When SrSn3 in I4/mmm is calculated with the RPA on two polymorphs (on r2SCAN's orbitals), the energy above the other structure by the RPA is -14 meV per atom. We ran r2SCAN on LaYAg4 in Cmmm and found that its electrons per atom (filled shells, La 5d) is 2.6, its band centre from the Fermi level (filled shells, La 5d) is -2.24 eV, its electrons per atom (filled shells, La 4f) is 0.1, its band centre from the Fermi level (filled shells, La 4f) is -2.52 eV, its electrons per atom (filled shells, Y 4d) is 2.1 and its band centre from the Fermi level (filled shells, Y 4d) is -2.10 eV. We ran r2SCAN on an isolated Se impurity in NiPtZn3Sn2 in P6_3/mmc (remark: it replaces Zn) and found that its heat of solution at saturation is 1.74 eV and its change of volume is 6.4 Å³ per solute atom. When SrZrSi2O7 in P2_1/c is calculated with r2SCAN, the calculated least direct gap is 5.54 eV. When BaCaMgSe3 in Cmcm is calculated with r2SCAN+rVV10, the mean electron mass is 0.47 electron masses. When Tl2WBr4Cl2 in C2/m is calculated with r2SCAN+U+rVV10, the hole mass (at 5° from the normal to the bc plane) is 0.84 m_e, the hole mass (at 5° from c) is 2.3 m_e and the hole mass (along b) is 9.8 m_e. When Y2TiPt4Ga3 in P-4m2 is calculated with r2SCAN, the calculated band gap with spin-orbit coupling is 0.00 eV. We ran PBEsol+DMFT on BaYPdNiO5 in P4mm and found that its largest lasting moment of a d shell in the paramagnet is 0.914 μB, its largest instantaneous moment of a d shell is 1.523 μB and its mass enhancement of the quasiparticles is 3.307. We ran HSE06 on RbTlCaBr4 in I4mm and found that its calculated least direct gap is 5.11 eV, its calculated band gap with spin-orbit coupling is 4.57 eV and its calculated least direct gap with spin-orbit coupling is 4.61 eV. When YCu2ScO4 in P-3m1 is calculated with r2SCAN, the strongest Raman line is 108 cm-1, the strongest Raman line percent of area is 31, the strongest Raman line efficiency is 97 ×10⁻⁹ per cm per sr, the total Raman efficiency is 310 ×10⁻⁹ per cm per sr and the mean electronic permittivity is 5.09. When AgCu2In in Ama2 is calculated with PET-MAD-S 1.6 (machine-learned potential), the volume is 15 Å³ per atom. As measured, YVO3 (orthorhombic perovskite, G-type spin and C-type orbital order, Pnma) has a band gap of 1.5 eV (single crystal, 10 K, reflectivity with Kramers-Kronig analysis). We ran HSE06 on YVO3 in C2/c and found that its calculated least direct gap is 2.84 eV. We ran HSE06 on LiCuGa2Se2S2 in C2 (+2.4% isotropic strain within the (010) plane) and found that its volume is 21 Å³ per atom. We ran LDA on Mg4IrAuIn2 in P-6m2 and found that its energy of formation is -0.4 eV per atom. We ran r2SCAN on FePtAu4 in C2/m and found that its volume is 16 Å³ per atom. When C12H8CuN2O4 in C2/c is calculated with r2SCAN+rVV10, the electron density of states mass is 25 m_e, the effective density of conduction states at 300 K is 3.2e+21 per cm³, the distance to the next conduction band of its spin is 0.67 eV, the hole density of states mass is 25 m_e, the effective density of valence states at 300 K is 3.2e+21 per cm³ and the distance to the next valence band of its spin is 0.73 eV. We ran AFQMC on cohesion (against r2SCAN) on Li4CdO3 in R-3m and found that its correction by AFQMC to the cohesive energy is -0.02 eV per atom. We ran r2SCAN on Sr2Mg6Ga3 in P-62m and found that its colour CIELAB (L*) is 78, its colour CIELAB (a*) is 8, its colour CIELAB (b*) is -3 and its colour CIELAB (C*) is 9. We ran r2SCAN+rVV10 on CaZrBi in P4/nmm and found that its wavelength (dip in reflectance) is 600 nm and its reflectance (dip in reflectance) is 31 %. We ran r2SCAN on SrPdIn6 in P4/mmm and found that its ratio of the second-greatest to the greatest of the three principal plasma energies is 1, its share of sunlight that a flat surface absorbs is 34 %, its transmittance of daylight through a film 10 nm thick is 19 %, its plasmonic quality −ε1/ε2 at 532 nm is 0.376, its reflectance at 532 nm is 63 % and its contrast of the reflectance between polarisations at 532 nm is 7 points. We ran r2SCAN+rVV10 on the (0001) face of Ti2AsTe2 in R-3m and found that its surface energy is 0.2 J/m². We ran r2SCAN on the N-terminated diamond(100)/PdTe interface and found that its interface energy is 4.61 J/m². When BaPtBiAs in Cmcm is calculated with r2SCAN+rVV10, the quadrupole coupling size (Bi) is 405 MHz, the highest NQR line (Bi) is 67.3 MHz, the field gradient Vzz (As) is 24.6 ×10²¹ V/m², the field gradient's asymmetry (As) is 0.47, the quadrupole coupling size (As) is 185 MHz and the highest NQR line (As) is 95.7 MHz. We ran r2SCAN with HSE06 band edges on N_Si in Ti2Pt2SnSi in Pm (Wyck. 1a, frac. coords. 0.25 0 0.24) (remark: further charges may be stable) and found that its emission width at 300 K (hole capture at charge -2) is 0.18 eV.